First-principles data

| compound | symmetry | system | lab value | functional | remark | result |
|---|---|---|---|---|---|---|
| B2 TaRu | Pm-3m | - | - | r²SCAN | - | maximum atomic magnetic moment μ<sub>max</sub> 0.51 Bohr magnetons; magnetization 0.20 T; abs(P(E<sub>F</sub>)) 59 %; energy of the lowest non-ferromagnetic order relative to the ferromagnetic state 5 meV per magnetic atom |
| tetragonal MnCuAs | P4/nmm | - | - | r2SCAN, from the Fermi surface | - | average Drude plasma frequency 2.14 eV |
| CoBeAl | I4mm | - | - | r²SCAN | the magnetic order is undecided | maximum atomic magnetic moment μ<sub>max</sub> 0.47 Bohr magnetons; magnetization 0.13 T; abs(P(E<sub>F</sub>)) 47 %; energy of the lowest non-ferromagnetic order relative to the ferromagnetic state 1 meV per magnetic atom |
| MgSiSe<sub>3</sub> | C2/m | - | - | HSE | - | theoretical smallest direct gap 3.39 eV |
| antiperovskite Ca<sub>3</sub>SbN | - | - | - | DD-RSH-CAM with spin-orbit coupling | - | theoretical band gap 1.07 eV |
| T2-Al<sub>2</sub>MgC<sub>2</sub> | - | at 4 gigapascals | Al2MgC2 (P-3m1) at ambient pressure: volume 11.49 Å³/atom (298 K, diffraction) | PET-OMat-S (machine-learned potential) | - | average volume per atom 11.2 Å3/atom |
| copper manganese fluoride (CuMnF<sub>4</sub>) | P2<sub>1</sub> | - | - | r2SCAN+U | - | crystal density 4.77 g/cc; energy relative to competing phases 17 meV/atom |
| titanium copper boride (TiCuB) | Cmcm | - | - | GGA-PBE | - | average volume per atom 11.0 Å3/atom |
| CsSiIO<sub>6</sub> | P312 | - | - | r2SCAN+rVV10 | - | rigidity modulus 35 GPa; modulus of elasticity 91 GPa |
| Rb₂UBr₆ | I4/mmm | - | - | r2SCAN+rVV10 | - | crystal density 4.63 g/cc; cohesive energy 3.65 eV atom⁻¹ |
| actinium sulfide (AcS) | Fm-3m | - | - | r²SCAN | - | crystal density 7.59 g/cc; cohesive energy 5.54 eV atom⁻¹; total DOS at the Fermi energy 0.535 per eV per atom |
| intermetallic GdCu<sub>4</sub>Ag | F-43m | - | - | r²SCAN | - | formation energy per atom -0.20 eV atom⁻¹ |
| full-Heusler SnTiCo<sub>2</sub> | - | double counting: fixed, kelvin: 600 | - | PBEsol+DMFT at 600 K with a fixed double counting, paramagnetic | - | energy gap from paramagnetic DMFT 0.0 eV; DMFT mass renormalization 2.1; Sommerfeld coefficient γ per formula unit from DMFT 26.3 mJ/(mol K²); largest long-lived local moment of the paramagnet along a single axis from dynamical mean-field theory 0.6 Bohr magnetons; maximum DMFT instantaneous local moment √⟨m_z²⟩ 1.59 Bohr magnetons |
| alpha-RbN<sub>3</sub> | - | - | - | r2SCAN+rVV10 | - | average volume per atom 18.0 Å3/atom |
| intermetallic Pd<sub>2</sub>CuSn | Fm-3m | compare: mixture | - | RPBE | - | RPBE equilibrium volume 16.30 Å3/atom; E<sub>form</sub> (GGA-RPBE) -0.370 eV atom⁻¹ |
| calcium aluminum silicide (CaAlSi<sub>3</sub>) | P3m1 | - | - | r²SCAN | - | formation energy per atom -0.17 eV atom⁻¹ |
| Al<sub>8</sub>C<sub>4</sub>S<sub>3</sub>O | R3m | - | - | r²SCAN | doubtful: it includes the strain energy of another functional's geometry | formation energy per atom -0.79 eV atom⁻¹ |
| HfGeSi<sub>2</sub>O<sub>8</sub> | P3m1 | at 4.5 gigapascals | - | r²SCAN | - | m<sub>e</sub>* 0.62 m_e |
| intermetallic ZrCu<sub>2</sub>Hg | Fm-3m | - | - | r²SCAN | - | lowest principal plasma energy 4.41 eV; solar absorptivity of a planar surface 50 %; localized surface plasmon resonance quality factor −ε<sub>1</sub>/ε<sub>2</sub> at 633 nm 0.00; reflectance at 633 nm 46 %; visible light transmittance of a 10 nm thick film 38 % |
| potassium gold bromide (KAuBr<sub>2</sub>) | P2<sub>1</sub>/c | - | - | r2SCAN+rVV10 | - | crystal density 5.38 g/cc; cohesive energy 2.95 eV atom⁻¹ |
| Mo<sub>3</sub>W<sub>2</sub>Te<sub>6</sub>Cl<sub>6</sub> | P1 | - | - | r2SCAN+rVV10 | - | magnetization M 0.00 μB per atom |
| MoSi2-type PdTi<sub>2</sub> | I4/mmm | under biaxial strain of +0.75% in the (001) plane | unstrained PdTi2 (I4/mmm): volume 16.00 Å³/atom (diffraction) | revPBE | - | average volume per atom 16.6 Å3/atom |
| wurtzite GaN | - | - | thermal conductivity 200 W/(m K) (along c) | GGA-PBEsol | doubtful | lattice thermal conductivity in the c direction at 300 K 229.8 W m⁻¹ K⁻¹ |
| rock-salt TiN | Fm-3m | uniaxially strained by +0.8% along [111] | - | PET-OMAD-S (machine-learned potential) | - | total energy per atom referenced to zero strain 0.659 meV/atom; stress along the uniaxial loading direction (positive for tension) 2.832 GPa |